Computed values

Ca2MgTeO6 (space group Fm-3m)
functional: HSE
theoretical Eg: 4.35 eV

NbBiO4 (space group P2/c), (010)-oriented surface, film thickness 11.5 Å
functional: HSE06@PBE
theoretical Eg: 4.10 eV
lab value: bulk NbBiO4 (phase not stated): band gap 2.6 eV

SnK2Br6 (space group Pnnm)
functional: HSE
theoretical Eg: 2.97 eV

CuMnF4 (space group Cc)
functional: r²SCAN
theoretical Eg: 0.00 eV

K2Te (space group Fm-3m), under biaxial strain of -2% in the (001) plane
functional: PBE+D3
theoretical Eg: 2.23 eV

NaAs2O3Cl (space group R3m)
functional: HSE
theoretical Eg: 4.91 eV

CoCs2O3 (space group Cmcm)
functional: r2SCAN+U
theoretical Eg: 1.79 eV

Be2SiO4 (space group Cmmm)
functional: HSE
theoretical Eg: 9.46 eV
lab value: Be2SiO4 (R-3): band gap 8.5 eV (single crystal, 300 K, estimate from VUV reflection and luminescence excitation spectra)

vacancy-ordered double perovskite Cs2TeCl6 (space group Fm-3m), (111) surface, 6.2 Å film
functional: HSE
theoretical Eg: 3.71 eV
lab value: bulk Cs2TeCl6 (Fm-3m): optical gap 3.15 eV (powder, 300 K, UV-vis absorption)

NaPF6 (space group Fm-3m)
functional: PBE0
theoretical Eg: 10.50 eV

CuCs3TeS9 (space group Cmce)
functional: r2SCAN+rVV10
theoretical Eg: 1.50 eV

TcURb2O6 (space group Fm-3m)
functional: r²SCAN
theoretical Eg: 0.66 eV